{"compound": "(110) beta-V3S surface", "system": "outermost layer V, subsurface 2 V", "method": "r²SCAN", "half the trace of the surface stress tensor (tensile positive) [N/m]": -0.7}
{"compound": "Cs3LiPu2Br9", "space_group": "P-3m1, no. 164", "method": "r2SCAN+U", "on-site magnetic moment m_Pu [μ_B]": 5.17}
{"compound": "Zn3Ru8Te19", "space_group": "Pmn21, no. 31", "system": "gap: own, wavelength: 365, period: 100, width: 30, height: 150", "method": "r2SCAN+rVV10, with independent particles", "real part of the film's complex refractive index at 365 nm": 3.64, "imaginary part of the film's refractive index at 365 nm": 2.67}
{"compound": "CeRhAs", "space_group": "Pnma, no. 62", "measured": "bulk modulus = 70 GPa (250 K, synchrotron powder XRD in a diamond anvil cell to 2.5 GPa)", "method": "r²SCAN", "shear modulus [GPa]": 31.9, "Young's modulus E [GPa]": 86.8, "Poisson's coefficient ν": 0.36, "mass density [g cm⁻³]": 8.69, "bulk modulus (K) [GPa]": 93.6, "universal anisotropy factor A_U": 0.97}